Compound & Space group & Case & Method & Result & lab value \\
\hline
β-Mg2P2O7 & C2/m & interstitial O & r2SCAN with HSE06 band edges & double donor level (2+/1+) below E$_{c}$ 7.18 eV; donor level (1+/0) above E$_{v}$ 1.01 eV; donor level (1+/0) below E$_{c}$ 6.48 eV; acceptor level (0/1-) above E$_{v}$ 2.86 eV; acceptor level (0/1-) below E$_{c}$ 4.64 eV & - \\
TiCu$_{2}$Al & Fm$\bar{3}$m & - & AM05 & V/N 13.1 Å3/atom & volume 13.66 Å³/atom (diffraction) \\
Sc4CoIn3 & P4/mmm & - & r²SCAN & interband part of Im ε(ω) at a photon energy of 3 eV 15; interband part of Im ε(ω) at a photon energy of 5 eV 9.4 & - \\
Y$_{4}$N$_{2}$Se$_{2}$S & C2/m & - & r²SCAN & band gap pressure coefficient -44.9 meV/GPa; calculated hydrostatic deformation potential of the gap (dE_g/dlnV) 3.35 eV; calculated slope of the minimum direct gap vs. ln(V/V$_{0}$) 3.52 eV; B 74.7 GPa & - \\